First-principles data

MnCo3 in R-3m, no. 166 | MACE-MPA-0 (machine-learned potential) | average volume per atom: 11.2 A^3/atom
TbRu3B2 in P6/mmm, no. 191 | r2SCAN | λe-ph: 0.68 | share of the total EPC constant due to the three lowest-frequency phonon branches: 44 % | superconducting Tc without 4f moments: 3.2 K | superconducting critical temperature Tc in anisotropic theory with 4f magnetism ignored: 4.8 K | McMillan estimate of Tc with the 4f electrons treated as non-magnetic: 3.8 K | Tc (Allen-Dynes, no 4f moments): 3.9 K
Sm3(BO3)S3 in P-1, no. 2 | r2SCAN | r2SCAN-BTE phonon thermal conductivity at 300 K, maximised over all directions: 3.75 W/mK
indium tellurate in P321, no. 150, point defect F_O, Wyckoff position 6g (0.13, 0.59, 0.27) | r2SCAN with HSE06 band edges (remark: further charges may be stable) | unpaired electron number in the q = +1 state: 0.00 | unpaired electron number in the q = 0 state: 1
Ti2N (110) [P4_2/mnm] on a ZrO2 (111) [Fm-3m] substrate | r2SCAN+rVV10 with HSE06 band edges (remark: this method failed a lab check: a barrier's change between two metals on one substrate) | Schottky barrier to the conduction band: 0.84 eV | Schottky barrier to the valence band: 4.15 eV
LiZnGe in P-6m2, no. 187 | r2SCAN+rVV10 | formation energy from the elements: -0.27 eV/atom
Ga3AlSbAs3 in Amm2, no. 38 | HSE06 | electron band mass: 0.10 m₀
AgAl(S0.25Se0.75)2 in I-42d, no. 122, random solid solution | r2SCAN | average volume per atom: 23.7 A^3/atom
CaCu4Au in P-6m2, (11-22) surface | r2SCAN | work function Φ: 3.82 eV
Bi4As2S3 in P-3m1, no. 164 | HSE06 + spin-orbit coupling | undoped thermopower at 300 K with ∇T along a: 98 μV K⁻¹ | undoped thermopower at 600 K with ∇T along a: 54 μV K⁻¹ | undoped c-axis Seebeck coefficient at 300 K: -72 μV K⁻¹ | undoped c-axis Seebeck coefficient at 600 K: 365 μV K⁻¹ | undoped c-axis Seebeck coefficient at 900 K: 380 μV K⁻¹
Sr2InAu3Sn4 in P-4m2, no. 115 | r2SCAN | average DOS within approximately ±0.4 eV of the Fermi level: 0.269 states/eV per atom
Ti15MnC10 in R3m, no. 160 | r2SCAN | average volume per atom: 12.3 A^3/atom
Hf2ZrTi3N6 in C2/m, no. 12 | r2SCAN | free-carrier plasma energy without interband screening: 6.61 eV | lowest principal unscreened plasma frequency: 6.35 eV | position of the lowest plasmon resonance: 15.32 eV | plasmonic quality factor −ε1/ε2 at 633 nm: 3.3 | fraction of incident sunlight absorbed by an opaque specimen: 21 % | T_lum (film thickness 10 nm): 64 %
Au2GeS3 in Cmc2_1, no. 36 | r2SCAN+rVV10 shifted to the HSE06 gap | calculated onset–gap separation (E_onset − E_gap): 0.55 eV | lowest photon energy with direct absorption coefficient α_dir ≥ 10 μm⁻¹: 3.25 eV | direct contribution to the absorption coefficient at 589 nm: 0.23 per μm | ideal solar conversion efficiency of a 0.5 micron thick PV cell without phonon-assisted absorption: 13.3 %
SrTiP2O8 in C2/c | PBEsol | average volume per atom: 13.0 A^3/atom; vs experimental value: volume = 12.90 Å³/atom (293 K, diffraction)
AgScS2 in R3m, no. 160 | r2SCAN | hole effective mass mh* in the (001) plane: 0.58 m₀ | c-axis hole effective mass: 0.90 m₀
Ba2MgBiSb in Cmc2_1, no. 36, point defect C_Sb | r2SCAN+rVV10 with HSE06 band edges | emission FWHM at 300 K for hole capture in charge state -1: 0.28 eV
BaBiGaO4 in P2_1/m, no. 11 | r2SCAN | highest polar LO phonon frequency: 715 cm-1
HfFe4As2 in P4_2/mnm, no. 136 | r2SCAN | free-carrier plasma frequency: 2.77 eV | rms electron group velocity at EF: 2.63 ×10⁵ m/s | product of electrical resistivity ρ and carrier mean free path λ: 20.0 ×10⁻¹⁶ Ω m² | smallest intraband plasma frequency: 2.40 eV | maximum Drude plasma frequency: 3.40 eV | ρλ product along the best axis: 14.9 ×10⁻¹⁶ Ω m²
ScVSn in P4/nmm, no. 129 | r2SCAN (remark: The state that began with all its spins parallel has moments of quite other sizes, and lies 174 meV per spin above this order in r2SCAN, which is far less than in the model. So its spins don't follow the model, and none of these values can be relied on) | Néel temperature: 710 K | T_ord (mean field): 1260 K | paramagnetic Curie–Weiss temperature: -2140 K | total magnon bandwidth W_mag: 317 meV | maximum spin-wave velocity: 130 km/s | smallest spin wave velocity: 99 km/s
Bi2Cu2O2TeSe in P4mm, no. 99, conduction-band electrons | r2SCAN + spin-orbit coupling (remark: The undoped crystal's own electrons and holes change the coefficient by 10 μV/K or more up to 10¹⁹ per cm³ at 300 K, up to 10²⁰ at 600 K and up to 10²⁰ at 900 K, and the second set's often at heavier doping and lower temperature too. Those values, of which some even have their sign reversed, hang on the gap, and on giving electrons and holes the same relaxation time. r2SCAN can close a real gap. HSE06 gives these bands a gap of 0.24 eV) | peak thermoelectric power factor per relaxation time at 300 K: 8.5 ×10¹⁰ W/(m K² s) | peak thermoelectric power factor per relaxation time at 600 K: 29 ×10¹⁰ W/(m K² s) | peak thermoelectric power factor per relaxation time at 900 K: 51 ×10¹⁰ W/(m K² s)
MgCd4Te5(1 0 0) surface in I-4m2, no. 119, MgCd4Te5-terminated, with MgCd4Te5 beneath | r2SCAN+rVV10 | mean of the two principal surface stresses (tension positive): 0.3 N/m
Ca2AuZn7 in P-4m2, neutral Zn vacancy, site 1b at 0.5 0.5 0, Zn-rich | r2SCAN | unrelaxed defect formation energy: 0.88 eV
Rb3K2AgO2Te in P-4m2, no. 115 | r2SCAN | formation energy from the elements: -1.12 eV/atom